DFT results

revPBE+D3 predicts that AlH3 (space group R-3c) has a computed E_gap of 2.9 eV. When AlH3 (R-3c) is measured, the optical gap is 3.72 eV (powder, UV-vis diffuse reflectance absorption edge). PBEsol+SOC predicts that CoAg (space group P4/nmm) has an electronic density of states near the Fermi level (within about 0.2 eV) of 0.729 states/eV per atom, a maximum local spin moment of 1.665 μ_B and a maximum magnitude of the site-projected orbital moment of 0.069 μ_B. r²SCAN+rVV10 predicts that a tetragonal Ta2Si(112)/rhombohedral Ga2O3(0001) stack (remark: this method failed a lab check: work of separation) has a work of separation W_sep of 3.07 J/m^2. r2SCAN gives LuWO4Cl (space group P-1) a V_zz(Lu) of -11.1 ×10²¹ V/m², an EFG asymmetry parameter η at the Lu site of 0.45, a Lu quadrupolar coupling magnitude of 935 MHz, a highest NQR transition frequency for Lu of 196 MHz, a V_zz(W) of 8.73 ×10²¹ V/m² and an EFG asymmetry parameter η at the W site of 0.79. RPBE gives the (110) surface of Zr3Se (space group P42/n) a DFT-RPBE adsorption energy E_ads of H of -0.82 eV. r2SCAN predicts that Ti4CoIr3As4 (space group P-43m) has a reciprocal of the direction-averaged inverse hole effective mass of 0.480 m_0, an arithmetic mean of the Voigt and Reuss shear moduli of 76.12 GPa, a Young's modulus (Voigt–Reuss–Hill average) of 200.4 GPa, an excess enthalpy over a mechanical mixture of F-43m TiIrAs and F-43m TiCoAs of 17.21 meV atom⁻¹, an isotropic Poisson ratio (VRH) of 0.317 and a polycrystalline longitudinal elastic wave velocity v_l of 5.477 km s⁻¹. r²SCAN+SOC predicts that electrons in LiCa3SbO6 (space group R-3c) has a thermoelectric power (TEP) at 600 K with doping of 1e+18 per cubic centimetre of -484 μV/K, a thermoelectric power (TEP) at 600 K with doping of 1e+19 per cubic centimetre of -289 μV/K and a thermoelectric power (TEP) at 600 K with doping of 1e+20 per cubic centimetre of -118 μV/K. r2SCAN predicts that Rh3Bi (space group Pm-3m) has a density of states at the Fermi level with spin-orbit coupling of 0.42 per eV per atom. r²SCAN with HSE06 band edges gives the point defect Ni_Te in CaTe2O5 (space group P21/c) (site 4e, (x, y, z) = (0.35, 0.14, 0.49), μ limit with the lowest defect E_form) a formation energy at the VBM for charge state -4 of 14.71 eV. r²SCAN+SOC gives negative charge carriers (e⁻) in Sn5SeS4 (space group C2/m) (remark: The undoped crystal's own electrons and holes change the coefficient by 10 μV/K or more up to 10¹⁹ per cm³ at 300 K, up to 10²⁰ at 600 K and up to 10²⁰ at 900 K, and the second set's often at heavier doping and lower temperature too. Those values hang on the gap, and on giving electrons and holes the same relaxation time. r2SCAN usually makes a gap too narrow. HSE06 gives these bands a gap of 0.13 eV) a maximum power factor divided by relaxation time at 300 K of 27 ×10¹⁰ W/(m K² s), a maximum power factor divided by relaxation time at 600 K of 49 ×10¹⁰ W/(m K² s) and a maximum power factor divided by relaxation time at 900 K of 68 ×10¹⁰ W/(m K² s). MS2 gives Zr6NiIn2 (space group P-62m) (remark: doubtful: it includes the strain energy of another functional's geometry) a ΔE_f of -0.3 eV/atom. HSE06 predicts that the Vac_Sn-Vac_Sn complex in romarchite (SnO) (remark: the host may rearrange around v_Sn–v_Sn(-2)) has a total spin moment for q = -2 of 0 μ_B.